When MnTiVW in No. 216 is calculated with r²SCAN, the magnetic moment is 0.44 μB/atom.

When discandium carbide in No. 227 is calculated with r²SCAN, the magnetic moment is 0.00 μB/atom.

We ran HSE06 on lanthanum gallium garnet in No. 230 and found that its magnetic moment is 0.00 μB/atom.

We ran GGA-PBEsol on Pd2AgHg in I4/mmm and found that its magnetic moment is 0.00 μB/atom.

We ran GGA-PBEsol on Cu2Sb-type manganese aluminum germanide in No. 129 (at a pressure of 5 GPa) and found that its magnetic moment is 0.58 μB/atom. Experimentally, MnAlGe (P4/nmm) has a net moment of 0.567 μB/atom (extrapolated to 0 K, by magnetisation measurements, on a single crystal).

We ran LDA+U on FeLa₃O in No. 221 and found that its magnetic moment is 0.69 μB/atom.

We ran r²SCAN on Fe₆MgY₁₂ in No. 204 and found that its magnetic moment is 0.44 μB/atom.

We ran r²SCAN+rVV10 on Ga₂Ge₂HgSe₂Si₄ in No. 164 and found that its magnetic moment is 0.00 μB/atom.

When Br₆Eu₂K in No. 162 is calculated with r²SCAN+rVV10, the magnetic moment is 1.44 μB/atom.

We ran r²SCAN on Cu₂Pd₃Pt₇ in No. 10 and found that its magnetic moment is 0.00 μB/atom.

When Cs₄PuS₈U₃ in No. 166 is calculated with r²SCAN+rVV10, the magnetic moment is 0.88 μB/atom.

When TiVIr2 in P4/mmm is calculated with r²SCAN, the magnetic moment is 0.00 μB/atom.

We ran HSE06 on PbFCl-type FNdSe and found that its magnetic moment is 1.00 μB/atom.

We ran r²SCAN+rVV10 on CuTiO2(TeO3) in Pna21 and found that its magnetic moment is 0.00 μB/atom.

When AlLa₆Sn in No. 123 is calculated with r²SCAN, the magnetic moment is 0.10 μB/atom.

When Li2MnBr5 in Cm is calculated with r²SCANh, the magnetic moment is 0.00 μB/atom.